Simulation summary

MgZn3Se4 (Cm), Cm order with 46% unlike pairs by PBEsol => E_f -0.79 eV atom⁻¹
Sc3As2Se (P-3m1) by HSE06 (remark: doubtful: it includes the strain energy of another functional's geometry) => E_f -1.72 eV atom⁻¹
S1 Se1 Zr1 (P3m1, No. 156) by HSE06+D3 => E_f -1.64 eV atom⁻¹
Sr2CuSn3 (Cm) by r2SCAN => E_f -0.48 eV atom⁻¹
Ga3 Mg3 Rh1 (C2/m, No. 12) by r2SCAN => E_f -0.34 eV atom⁻¹
Ge3 Hf2 Ru2 Si1 (Amm2, No. 38) by PET-OMat-S (machine-learned potential) => E_f -0.41 eV atom⁻¹
Co25 Ni4 (I4̄3m, No. 217) by r2SCAN => E_f 0.06 eV atom⁻¹
Ag1 Ca2 O6 Te1 (P1, No. 1) by r2SCAN => E_f -1.87 eV atom⁻¹
MgAu8Zn2 (C2/m) by r2SCAN => E_f -0.25 eV atom⁻¹
F6 Ge1 Te1 (R3̄, No. 148) by PBEsol (remark: doubtful) => E_f -2.02 eV atom⁻¹
Ag2 S2 Se2 Sn1 Sr1 (C2, No. 5) by r2SCAN+rVV10 => E_f -0.84 eV atom⁻¹
BaSrSiO4 (Pnma), random alloy by r2SCAN (remark: The cell didn't keep the structure that is given, since the atoms of one kind of site moved 0.28 Å together, so its values are those of a distorted form) => E_f -3.26 eV atom⁻¹
Ba1 F10 Sc2 Sr1 (C2, No. 5) by PBEsol => E_f -3.92 eV atom⁻¹
NaSrGaO3 (Pna21) by r2SCAN => E_f -2.37 eV atom⁻¹
Co3 Fe2 Th1 (Cmmm, No. 65) by r2SCAN => E_f -0.05 eV atom⁻¹
cattierite (CoS₂), at the r²SCAN equilibrium geometry by RPA (remark: from ferromagnetic hcp Co) => E_f -0.40 eV atom⁻¹; vs experiment: formation enthalpy -153 kJ/mol, or -0.529 eV per atom